DFT results

formula  space group  case  observed  functional  remark  result
amorphous Ge<sub>30</sub>Te<sub>50</sub>S<sub>20</sub>  -  -  -  r2SCAN+rVV10  a learned potential made the glass  volumetric mass density 4.77 g cm⁻³
CaYPt2P2  P-3m1  -  -  r2SCAN  -  colour parameter L* 72; colour parameter a* 2; b* value 16; CIE 1976 a,b chroma 17
Ba3Pd4In4  Immm  -  -  r2SCAN  -  electronic DOS at the Fermi energy 0.39 per eV per atom
P6422 TaSi2(10-10) on Fm-3m SrTe(100)  -  -  -  r2SCAN+rVV10 with HSE06 band edges  this method failed a lab check: a barrier's change between two metals on one substrate  electron barrier height 0.64 eV; hole barrier height 1.55 eV
Mg<sub>2</sub>Pd<sub>9</sub>In  No. 123  Al substitutional on In, substituted fraction x = 1/4  -  PBEsol  -  substitution energy E<sub>sub</sub> -0.69 eV
CaSnGe<sub>2</sub>O<sub>6</sub>  No. 15  -  -  r2SCAN  -  energy above the ground-state hull 105 meV/atom; crystal binding energy relative to isolated atoms 5.02 eV per atom; crystal density 4.65 g cm⁻³; E<sub>form</sub> (SOC) -2.007 eV per atom
BaCeW<sub>2</sub>N<sub>6</sub>  No. 38  -  -  r2SCAN  -  mean Bader charge on barium atoms 1.49 e; mean Bader charge on cerium atoms 2.14 e; mean Bader charge on tungsten atoms 2.55 e; mean Bader charge on nitrogen atoms -1.45 e
La<sub>2</sub>Pd<sub>4</sub>SnSb<sub>3</sub>  No. 115  -  -  r2SCAN  -  orbital-resolved DOS at E<sub>F</sub> for La 5d (eV⁻¹ per La atom) 0.56; orbital-resolved DOS at E<sub>F</sub> for La 4f (eV⁻¹ per La atom) 0.11; orbital-resolved DOS at E<sub>F</sub> for Pd 4d (eV⁻¹ per Pd atom) 0.27; orbital-resolved DOS at E<sub>F</sub> for Sn 5s (eV⁻¹ per Sn atom) 0.11; orbital-resolved DOS at E<sub>F</sub> for Sn 5p (eV⁻¹ per Sn atom) 0.33; orbital-resolved DOS at E<sub>F</sub> for Sb 5s (eV⁻¹ per Sb atom) 0.044
Ta3Ni2Si  Fd-3m  (111) surface, ending in half a plane of Ta over 3 Ni  -  r2SCAN  -  work function Φ 4.11 eV
La<sub>2</sub>GeP  No. 63  -  -  r2SCAN+rVV10  -  product of resistivity and electron mean free path along the least favourable axis 61.6 ×10⁻¹⁶ Ω m²
Ta<sub>4</sub>SiC<sub>3</sub>(10-11) surface  No. 194  -  -  r2SCAN  -  γ<sub>surf</sub> 2.22 J/m^2
L21 Co<sub>2</sub>MnSi  -  -  volume 11.09 Å³/atom (diffraction)  r2SCAN  -  V/N 10.9 Å³ per atom
Mg3IrBi  Pmma  -  -  r2SCAN  -  λ<sub>dip</sub> (reflectance) 470 nm; minimum reflectance of the dip 46 %
Hf<sub>3</sub>N<sub>4</sub>  No. 12  Hf self-interstitial, at the chemical potential limit most favorable to the defect  -  r2SCAN with HSE06 band edges  further charges may be stable  defect formation energy at the valence band maximum (q = +4) -6.25 eV; defect formation energy at the valence band maximum (q = +3) -4.64 eV; defect formation energy at the valence band maximum (q = +2) -3.01 eV; defect formation energy at the valence band maximum (q = +1) -1.14 eV; defect formation energy at the valence band maximum (q = 0) 0.74 eV
In<sub>2</sub>Se<sub>2</sub>S  No. 166  -  -  HSE06  -  computed bandgap 0.93 eV
R-3m CsICl2(12-32) on I-42d CuInSe2(110)  -  -  -  r2SCAN+rVV10  -  separation work 0.226 J/m^2; minimum atom–atom distance between film and substrate 2.69 Å; potential step due to the interface dipole -1.30 eV